| formula | symmetry | system | functional | result | lab value |
|---|---|---|---|---|---|
| Ti$_2$Tl | I4/mmm, no. 139 | - | PBEsol+DMFT | Sommerfeld coefficient 7.284 mJ/(mol K²) | - |
| tetragonal IrCoLuGe2 | I-4m2, No. 119 | - | PBEsol+DMFT | Sommerfeld coefficient 6.050 mJ/(mol K²) | - |
| Zr2Co12Si7 | P-6 | - | r2SCAN | energy above the convex hull 9 meV per atom; cohesion energy 5.29 eV atom⁻¹; total density of states (TDOS) at E$_F$ 0.58 per eV per atom; bare linear specific-heat coefficient γ$_b$ 28.6 mJ/(mol K²); calculated density 7.20 g/cm3 | - |
| Mg$_{12}$In$_5$Ga$_2$ | C2/m, no. 12 | - | r2SCAN | energy above the convex hull 76 meV per atom; cohesion energy 2.08 eV atom⁻¹; total density of states (TDOS) at E$_F$ 0.33 per eV per atom; bare linear specific-heat coefficient γ$_b$ 14.8 mJ/(mol K²); calculated density 3.92 g/cm3 | - |
| Ca2HfRh4As3 | P-4m2 | - | r2SCAN | energy above the convex hull 79 meV per atom; cohesion energy 5.02 eV atom⁻¹; total density of states (TDOS) at E$_F$ 0.39 per eV per atom; bare linear specific-heat coefficient γ$_b$ 9.2 mJ/(mol K²); calculated density 8.14 g/cm3; DFT+SOC formation energy -0.928 eV atom⁻¹ | - |
| Sc$_2$TiInC | P4/mmm, no. 123 | - | r2SCAN | energy above the convex hull 32 meV per atom; cohesion energy 5.27 eV atom⁻¹; total density of states (TDOS) at E$_F$ 0.42 per eV per atom; bare linear specific-heat coefficient γ$_b$ 4.95 mJ/(mol K²); calculated density 5.04 g/cm3 | - |
| Sc$_3$Se$_2$S$_2$ | C2/m, no. 12 | - | r²SCAN+rVV10, harmonic, at constant volume | lattice specific heat at 298 K in the harmonic approximation (r2SCAN) 160.3 J/(mol K) | - |
| MgZrCl$_6$ | P$\bar{3}$1c, no. 163 | - | r²SCAN+rVV10 | S$_{vib}$(50 K) 33.6 J/(mol K); S$_{vib}$(100 K) 93.6 J/(mol K); S$_{vib}$(200 K) 193.6 J/(mol K); S$_{vib}$(298 K) 264.0 J/(mol K); S$_{vib}$(600 K) 397.6 J/(mol K); S$_{vib}$(1000 K) 497.6 J/(mol K) | - |
| Hf$_5$Mn$_4$Ga | P4/mmm, no. 123 | - | PBEsol+DMFT | Sommerfeld coefficient 58.12 mJ/(mol K²) | - |
| HfW$_2$TiSi$_4$ | Pm, no. 6 | - | PBEsol+DMFT | Sommerfeld coefficient 5.504 mJ/(mol K²) | - |
| V$_6$CN$_5$ | Amm2, no. 38 | in the Ta$_6$CN$_5$ lattice | PBEsol+DMFT | Sommerfeld coefficient 9.95 mJ/(mol K²) | - |
| marcasite CrSb$_2$ | - | - | r2SCAN | isochoric molar heat capacity at 50 K 26.7 J/(mol K); isochoric molar heat capacity at 100 K 51.9 J/(mol K); isochoric molar heat capacity at 200 K 67.2 J/(mol K); isochoric molar heat capacity at 298 K 71.4 J/(mol K); isochoric molar heat capacity at 600 K 73.8 J/(mol K); isochoric molar heat capacity at 1000 K 74.4 J/(mol K) | heat capacity 19.7 cal/(mol K) (298 K) |
| TaFeB4 | P6/mmm | (11-20) surface, 6.2 Å film | PBEsol+DMFT | Sommerfeld coefficient 20.334 mJ/(mol K²) | - |
| Y$_3$Cu$_4$Zn$_2$ | Amm2, no. 38 | - | r2SCAN | energy above the convex hull 24 meV per atom; cohesion energy 3.72 eV atom⁻¹; total density of states (TDOS) at E$_F$ 0.64 per eV per atom; bare linear specific-heat coefficient γ$_b$ 13.68 mJ/(mol K²); calculated density 6.59 g/cm3 | - |
| Y$_2$Pd$_3$Al$_5$ | Cmc2$_1$, no. 36 | - | r2SCAN | energy above the convex hull 60 meV per atom; cohesion energy 4.67 eV atom⁻¹; total density of states (TDOS) at E$_F$ 0.39 per eV per atom; bare linear specific-heat coefficient γ$_b$ 9.3 mJ/(mol K²); calculated density 5.79 g/cm3 | - |
| NiAl | Pmmn, no. 59 | - | PET-OMAD-S (machine-learned potential) | lowest q = 0 optical phonon frequency ν$_{opt}$ (minus sign if imaginary) 61.19 1/cm; mean coefficient of linear thermal expansion at T = 300 K 12.34 ppm/°C; average Grüneisen parameter at 300 K 1.825; heat capacity at 300 K under constant pressure 45.32 J/(mol K); standard entropy at 298.15 K 51.42 J/(mol K) | NiAl (B2 (CsCl type), Pm-3m): linear thermal expansion coefficient 15.1 10⁻⁶/K; NiAl (Pm-3m): heat capacity 45.9 J/(mol K) (300 K); NiAl (cubic, Pm-3m): standard entropy 54.1 J/(mol K) (298 K) |